vdW-DF-C09 run on C10HgMn2O10 (P-1) finished: volume = 13.9 Å³/atom; vs experiment: volume = 16.19 Å³/atom (diffraction)
PET-MAD-S 1.6 (machine-learned potential) run on ordered Hg0.4Zn0.6Se0.2Te0.8 (R3m) finished: volume = 30.0 Å³/atom
r2SCAN meta-GGA run on hafnium cadmium carbide (Hf2CdC) (P63/mmc) finished: volume = 17.5 Å³/atom
SevenNet-l3i5 (machine-learned potential) run on MoRu intermetallic (P-3m1) finished: volume = 15.2 Å³/atom
r2SCAN meta-GGA run on nickel monoaluminide (NiAl) (Pmmn) finished: volume = 11.9 Å³/atom; vs experiment: NiAl (Pm-3m): volume = 11.96 Å³/atom (diffraction)
vdW-DF-cx run on L10 PtHg finished: volume = 17.3 Å³/atom; vs experiment: volume = 16.88 Å³/atom (diffraction)
HISS run on Ti2VSi2 (P4/mbm), -0.5% uniaxial strain along [110] finished: volume = 14.0 Å³/atom
DFT (PBEsol) run on Ag3SO4F (P-43m), -2% uniaxial strain along [110] finished: volume = 13.6 Å³/atom
DFT (PBEsol) run on CeS (Fm-3m) finished: volume = 22.0 Å³/atom; vs experiment: volume = 24.11 Å³/atom (diffraction)
DFT (PBEsol) run on ordered Mg0.5Zn0.5SnP2O8 (C2/m) finished: volume = 11.5 Å³/atom
DFT-LDA run on titanium orthosilicate (TiSiO4) (I-4) finished: volume = 20.3 Å³/atom
DFT (PBEsol) run on calcium orthosilicate (Ca2SiO4) (P21/m) finished: volume = 13.0 Å³/atom; vs experiment: Ca2SiO4 (P21/c): volume = 12.32 Å³/atom (diffraction)
r²SCAN+rVV10 run on lanthanum bismuth tin sulfide (LaBiSnS5) (Pnma) finished: volume = 25.5 Å³/atom
r2SCAN meta-GGA run on scandium nickel ruthenium boride (Sc2NiRu5B2) (P4/mbm) finished: volume = 12.7 Å³/atom
HSE06 hybrid DFT run on lead iron ruthenium oxide (Pb2FeRuO6) (I4mm) finished: volume = 13.0 Å³/atom
r2SCAN meta-GGA run on ordered MgW0.5Mo0.5N2 (P-6m2) finished: volume = 9.7 Å³/atom